Values from experiment

[measured] H14C4Br2N2O (C2/c, Z = 4, 295 K, diffraction): conventional cell volume = 896.7 Å³, or 9.75 Å³ per atom